{"compound": "La3Au2", "space_group": "I4/mmm, no. 139", "method": "r2SCAN", "5d-projected local density of states at the Fermi level per eV per lanthanum atom": 1.04, "4f-projected local density of states at the Fermi level per eV per lanthanum atom": 0.12, "5d-projected local density of states at the Fermi level per eV per gold atom": 0.096}
{"compound": "RuSn2", "space_group": "I4/mcm, no. 140", "method": "PBEsol", "average volume per atom [A^3/atom]": 19.3, "measured": "volume = 19.37 Å³/atom (diffraction)"}
{"compound": "Sr2PtAg2", "space_group": "Cmcm, no. 63", "method": "r2SCAN", "g(E_F) [per eV per atom]": 0.39}
{"compound": "Sc2Zn16Ga", "space_group": "R3m, no. 160", "method": "r2SCAN", "bulk modulus B_0 [GPa]": 97}
{"compound": "RuRhSn4", "space_group": "I4/mcm", "method": "r2SCAN", "ρλ figure of merit along the worst transport axis [×10⁻¹⁶ Ω m²]": 24.8}
{"compound": "Mg3TeO6", "space_group": "R-3, no. 148", "system": "Cl_O center, at (0.03, 0.2, 0.4), Wyckoff 18f", "method": "r2SCAN with HSE06 band edges", "ε(0/1+) − E_v [eV]": 4.18, "E_c − ε(0/1+) [eV]": 0.92, "ε(1−/0) − E_v [eV]": 4.29, "E_c − ε(1−/0) [eV]": 0.80}
{"compound": "NbNi3", "space_group": "P63/mmc, no. 194", "system": "(10-10) surface plane, film 8.8 angstroms in thickness", "method": "LDA", "remark": "doubtful: it includes the strain energy of another functional's geometry", "surface energy σ [J m⁻²]": 2.90}
{"compound": "Ca3Si2As4", "space_group": "C2/c, no. 15", "method": "r2SCAN", "root mean square displacement (RMSD) of As along the crystallographic a axis at 298 K [Å]": 0.093, "rms vibrational amplitude of As in the b direction at 298 K [Å]": 0.087, "root-mean-square displacement of arsenic along the c axis at 298 K [Å]": 0.089}
{"compound": "Cs3CdGe2Br9", "space_group": "P-3m1, no. 164", "method": "r2SCAN+rVV10", "effective hole mass parallel to the ab plane [m_e]": 0.67, "c-axis hole effective mass [m_e]": 0.35}
{"compound": "CaRhO3", "space_group": "P6322, no. 182", "method": "r2SCAN", "free-carrier plasma frequency [eV]": 1.99, "√⟨v_F²⟩ [×10⁵ m/s]": 2.61, "ρλ [×10⁻¹⁶ Ω m²]": 33.2, "min. plasma freq. [eV]": 0.16, "maximum plasma frequency [eV]": 3.44, "ρ_0λ along the best axis [×10⁻¹⁶ Ω m²]": 11.1}
{"compound": "Rb2PrTmS4", "space_group": "P2/m, no. 10", "method": "r2SCAN+rVV10", "energy separation between the two highest valence bands [eV]": 0.00}
{"compound": "LaAl3(BO3)4", "space_group": "R32", "system": "holes", "method": "HSE06 with spin–orbit coupling", "900 K Seebeck coefficient when doped to 1e+18 carriers per cubic centimeter [uV/K]": 752, "900 K Seebeck coefficient when doped to 1e+19 carriers per cubic centimeter [uV/K]": 553, "900 K Seebeck coefficient when doped to 1e+20 carriers per cubic centimeter [uV/K]": 357, "900 K Seebeck coefficient when doped to 1e+21 carriers per cubic centimeter [uV/K]": 172}
{"compound": "ordered Mg0.5Cd0.5O", "space_group": "R3m, no. 160", "system": "Cl_O center, at (0, 0, 0.37), Wyckoff 3a", "method": "HSE06", "ε(0/1+) − E_v [eV]": 2.11, "E_c − ε(0/1+) [eV]": 0.06}
{"compound": "C12H11Cl2HgNO3", "space_group": "P-1", "method": "r2SCAN+rVV10", "minimum hydrogen–carbon bond distance d_min [Å]": 1.08, "minimum carbon–oxygen bond distance d_min [Å]": 1.21, "minimum nitrogen–carbon bond distance d_min [Å]": 1.32, "minimum C–C interatomic distance [Å]": 1.37, "minimum mercury–chlorine bond distance d_min [Å]": 2.38}
{"compound": "ordered Ga0.5Al0.5N", "space_group": "Pmc21, no. 26", "system": "biaxial ε_∥ = -3%, (001) plane", "method": "r2SCAN", "calculated electronic band gap [eV]": 3.68}
{"compound": "B7N4P3", "space_group": "Cm", "system": "sheet, 1 layer", "method": "HISS", "calculated electronic band gap [eV]": 2.59}
{"compound": "Ba3Y", "space_group": "Cmmm, no. 65", "method": "PBEsol", "lowest zone-center optical phonon frequency (negative if imaginary) [cm^-1]": 18.68}
{"compound": "GeV4S8", "space_group": "F-43m, no. 216", "method": "r2SCAN+U and PBEsol+U", "highest longitudinal-optic (LO) polar mode frequency [cm^-1]": 419}
{"compound": "Ta3HfV2C6", "space_group": "P4mm, no. 99", "method": "OFR2", "ΔH_f [eV per atom]": -0.69}
{"compound": "Sr2V2OF10", "space_group": "Cmce, no. 64", "method": "HSE06", "calculated spin-resolved band gap (one channel) [eV]": 6.65}
{"compound": "LaScTe3", "space_group": "Pnma, no. 62", "system": "at 600 kelvin", "method": "r2SCAN+rVV10", "a-axis κ_ph within one 100 nm crystallite [W/(m·K)]": 0.74, "single-grain lattice thermal conductivity κ_l (b axis, 100 nm grain) [W/(m·K)]": 0.59, "single-grain lattice thermal conductivity κ_l (c axis, 100 nm grain) [W/(m·K)]": 0.49}
{"compound": "KPb2F5", "space_group": "Cmcm", "method": "HSE06", "calculated electronic band gap [eV]": 4.96}
{"compound": "amorphous SiO2/largely crystalline HfO2 with an oxide layer of 75% In and 25% Ho", "method": "r2SCAN with HSE06's opening", "remark": "a learned potential made the glass; 4f levels left out", "calculated band gap E_g of the slab [eV]": 4.119}
{"compound": "PaMnFeP2", "space_group": "I-4m2, no. 119", "method": "r2SCAN", "N(E_F) including spin-orbit coupling [per eV per atom]": 0.41}